- monoclinic Mn2B5 (manganese boride) in C2/m: GGA-PBEsol volume 7.4 Å³ per atom
- CuHg3Br7 in R-3: r2SCAN+rVV10 volume 28.1 Å³ per atom
- orthorhombic Al1 Mg2 N4 Sb1 in Pmn2_1: GGA-PBEsol volume 12.6 Å³ per atom
- hexagonal YCo3B2 (yttrium cobalt boride) in P6/mmm: OFR2 volume 10.6 Å³ per atom; vs experimental value: volume 11.18 Å³/atom (diffraction)
- orthorhombic intermetallic BaLa in Cmmm: GGA-PBEsol volume 42.7 Å³ per atom
- trigonal PtSe2 (platinum(IV) selenide) in P-3m1: revTPSS volume 21.4 Å³ per atom; vs experimental value: volume 20.18 Å³/atom (diffraction)
- RhIn0.25Mn0.75 in Pm-3m, random alloy: r2SCAN meta-GGA volume 14.6 Å³ per atom
- trigonal Cl1 Ga1 S1 in P3m1: HSE06+D3 volume 24.1 Å³ per atom
- orthorhombic intermetallic MgRuSn2 in Cmcm: r2SCAN meta-GGA volume 19.8 Å³ per atom
- trigonal NaLi2LaP2 (sodium lithium lanthanum phosphide) in P-3m1: GGA-PBEsol volume 18.6 Å³ per atom
- rhombohedral Bi1 Ga1 Ge2 Te6 in R3: r2SCAN+rVV10 volume 31.5 Å³ per atom
- Ag2F in R-3m: r2SCAN meta-GGA volume 14.8 Å³ per atom; vs experimental value: Ag2F (P-3m1): volume 14.56 Å³/atom (diffraction)